Simulation summary

At the hybrid DFT (HSE06) level, Ca substituting for Li in ferroelectric LiNbO3 (space group R3c) (1 in 8) shows a computed largest energy gap near the Fermi level of 4.314 eV and a computed energy gap between occupied and unoccupied states of 0.000 eV. As measured, undoped LiNbO3 (R3c) has a band gap of 4.0 eV (approximate).

At the HSE06+D3(BJ) level, a Se_S center (site 1 of 4) in Pt1 S4 Sn1 (space group P-3m1) (sublattice concentration 1/24) (remark: doubtful: it includes the strain energy of another functional's geometry) shows an energy of substitution of 0.32 eV.

According to DFT (r2SCAN), Ni16 Y2 Zn1 (space group R3m) has an yttrium 4d density of states at the Fermi energy per eV per yttrium atom of 0.27, a nickel 3d density of states at the Fermi energy per eV per nickel atom of 1.14 and a zinc 3d density of states at the Fermi energy per eV per zinc atom of 0.012.

According to r²SCAN+D3(BJ), S4 Se2 Sn2 Zr1 (space group Cm) (+0.75% biaxial strain parallel to (010)) has a d_max from Se to its first coordination shell of 2.816 Å and a relative change in the (010) interplanar spacing of -0.231 %.

At the r²SCAN+U+rVV10 level, Cl11 Mo3 N2 (space group Pca2_1) shows a magnetisation μ_0M of 0.028 T.

At the HSE06+D3 level, Cd1 Mg2 Te3 (space group Cc) shows a computed band-gap energy of 2.87 eV.

According to r²SCAN, from the optical spectrum, Na2TlW2Mo2O12 (space group Pmma) has a free-carrier plasma frequency ω_p of 4.64 eV.

At the hybrid DFT (HSE06) level, LaPmBr5 (space group P21/m) (remark: 4f moments left out) shows a largest unsigned sphere-projected magnetic moment among promethium sites of 0.19 Bohr magnetons and a largest unsigned sphere-projected magnetic moment among lanthanum sites of 0.14 Bohr magnetons.

At the r²SCAN+rVV10 level, Be1 Hg1 Te2 (space group Pna2_1) shows a bulk/shear modulus ratio of 2.10, a v_l of 3.47 km s⁻¹, a v_t of 1.87 km s⁻¹, a Debye velocity of 2.09 km s⁻¹, a characteristic Debye temperature Θ of 206 K and a κ_min of 0.44 W/(m·K).

At the DFT (r2SCAN) level, Zn3Sn2O7 (space group Cmc21) shows a max. phonon frequency of 710 cm-1, a maximum longitudinal phonon frequency at the Gamma point of 710 cm-1, a mean vibrational frequency of 340 cm-1, a θ_D (from mean phonon frequency) of 652 K, a widest phononic band gap of 0 cm-1 and a ZPE of 63.2 meV per atom.

According to DFT (r2SCAN), Hf2 Mg1 Zr6 (space group P-6m2) has a CIE L* of 79, a CIE 1976 a* coordinate of 1, a yellowness (b*) of 1 and a chroma C* of 1.

According to DFT (r2SCAN), Cu4 Hf2 Ni3 (space group C2/m) has a bare intraband plasma frequency ħω_p of 3.06 eV, a smallest principal Drude plasma energy ħω_p of 2.77 eV, a lowest plasmon excitation energy of 12.51 eV, a LSPR quality factor −ε′/ε″ (λ = 633 nm) of 0.37, an absorptance averaged over the solar spectrum in the opaque limit of 36 % and a T_vis of a 10 nm film of 25 %.

At the DFT (r2SCAN) level, O1 Pt1 Sc4 Sn1 (space group Cmcm) shows a scandium 3d density of states at the Fermi energy per eV per scandium atom of 0.65, a platinum 5d density of states at the Fermi energy per eV per platinum atom of 0.12, a tin 5s density of states at the Fermi energy per eV per tin atom of 0.004, a tin 5p density of states at the Fermi energy per eV per tin atom of 0.094 and an oxygen 2p density of states at the Fermi energy per eV per oxygen atom of 0.026.

At the DFT (r2SCAN) level, Bi1 Cu1 Ge1 Y2 (space group P6_3/mmc) shows a magnetization M of 0.00 μB per atom.

At the DFT (r2SCAN) level, Ge1 Nb2 Pd8 (space group Immm) shows a Drude plasma energy ħΩ_p of 3.23 eV, a r.m.s. Fermi speed of 3.88 ×10⁵ m/s, a ρ·λ of 19.8 ×10⁻¹⁶ Ω m², a minimum plasma energy ħω_p of 1.60 eV, a maximum plasma frequency of 4.56 eV and a resistivity–mean free path product along the best axis of 9.96 ×10⁻¹⁶ Ω m².

At the DFT (r2SCAN) level, La1 O6 Sc1 Te1 (space group P-31c) (T = 300 K) shows a single-grain lattice thermal conductivity κ_l (a axis, 100 nm grain) of 4.5 W/(m·K), an intragrain lattice thermal conductivity along b for a grain size of 100 nm of 4.5 W/(m·K) and a lattice thermal conductivity along the c axis within a single 100 nm grain of 3.9 W/(m·K).

According to DFT (r2SCAN), SrPd2ZnAl (space group I-4m2) has a modulus of the palladium nuclear quadrupole coupling e²Qq/h of 73.9 MHz, a frequency of the uppermost Pd NQR line of 22.2 MHz, a V_zz(Zn) of 2.09 ×10²¹ V/m², a quadrupole asymmetry parameter for zinc of 0.00, a modulus of the zinc nuclear quadrupole coupling e²Qq/h of 6.16 MHz and a frequency of the uppermost Zn NQR line of 1.85 MHz.

According to hybrid DFT (HSE06), F8 Hg2 Na1 (space group C2/m) has a computed band-gap energy of 0.00 eV.

At the r²SCAN+U level, Fe1 La1 Mn1 O6 Sr1 (space group Pmma) shows an average atomic basin volume of strontium from Bader analysis of 15.1 Å3, an average atomic basin volume of lanthanum from Bader analysis of 17.2 Å3, an average atomic basin volume of manganese from Bader analysis of 6.7 Å3, an average atomic basin volume of iron from Bader analysis of 7.0 Å3 and an average atomic basin volume of oxygen from Bader analysis of 11.7 Å3.

According to DFT (r2SCAN), Ge2 Ir2 K1 (space group I4/mmm) has a ΔE_f of -0.35 eV atom⁻¹.

According to hybrid DFT (HSE06), Mn1 N2 Sc1 (space group C2/m) has a computed band-gap energy of 1.57 eV.

According to r²SCAN+rVV10, C4H7ONICl (space group P-1) has a hull distance of 228 meV per atom, a cohesive energy E_c of 4.14 eV atom⁻¹, a volumetric mass density of 2.35 g/cm3 and a formation energy per atom including spin-orbit coupling of -0.297 eV atom⁻¹.

According to LAK, Be2 Ca1 N2 (space group I4/mcm) has a cell volume per atom of 10.6 A^3/atom. As measured, Be2 Ca1 N2 (I4/mcm) has a volume of 10.64 Å³/atom (diffraction).

According to MACE-MPA-0 (machine-learned potential), Cs1 O2 Yb1 (space group R-3m) (remark: doubtful: it relaxed to a cell whose proportions differ from the given one's by over 8%) has a Hill shear modulus of 24.03 GPa, a Hill Young's modulus E_H of 62.70 GPa, an elastic tensor component C11 of 98.00 GPa, an elastic tensor component C12 of 39.28 GPa, an elastic tensor component C13 of 30.17 GPa and an elastic tensor component C33 of 88.58 GPa.

At the DFT (r2SCAN) level, O6 Tl2 U1 Zr1 (space group Fm-3m) shows a frequency of the uppermost O NQR line of 0.270 MHz.

According to DFT (r2SCAN), Ba5 Pd3 (space group C2/m) has an average atomic basin volume of barium from Bader analysis of 33.9 Å3 and an average atomic basin volume of palladium from Bader analysis of 41.7 Å3.

At the hybrid DFT (HSE06) level, ordered Mg0.5Zn0.5O (space group R3m) (external pressure of 2 GPa) shows a computed minimum direct band gap of 3.302 eV. As measured, Mg0.5Zn0.5O (alloy, P63mc) has a band gap of 4.5 eV (film).

According to r²SCAN shifted to the HSE06 gap, Ba3Ga4O9 (space group P-1) has a refractive index in the long-wavelength limit of 1.76, an optical dielectric constant of 3.11, a 589 nm refractive index of 1.79, a long-wavelength birefringence of 0.024, a birefringence at a wavelength of 589 nm of 0.025 and an Abbe coefficient of 41.

At the DFT (r2SCAN) level, amorphous Si75Al25 oxide (remark: a learned potential made the glass) shows a static k value of 4.45.

According to DFT (r2SCAN), CdPtSbO6 (space group P-31c) has a d_NN(Pt–O) of 1.98 Å, a d_NN(Sb–O) of 2.00 Å and a d_NN(Cd–O) of 2.31 Å.

At the MACE-MPA-0 (machine-learned potential) level, In1 Pb2 (space group I4/mmm) shows a Hill shear modulus of 7.90 GPa, a Hill Young's modulus E_H of 22.09 GPa, an elastic tensor component C11 of 50.76 GPa, an elastic tensor component C12 of 26.39 GPa, an elastic tensor component C13 of 32.33 GPa and an elastic tensor component C33 of 41.56 GPa.

At the DFT-PBEsol level, ordered Sn0.4Si0.2Ge0.4 (space group R3m) (external pressure of 6 GPa) shows a density of states within about 0.2 eV of the Fermi energy of 0.127 states/eV per atom.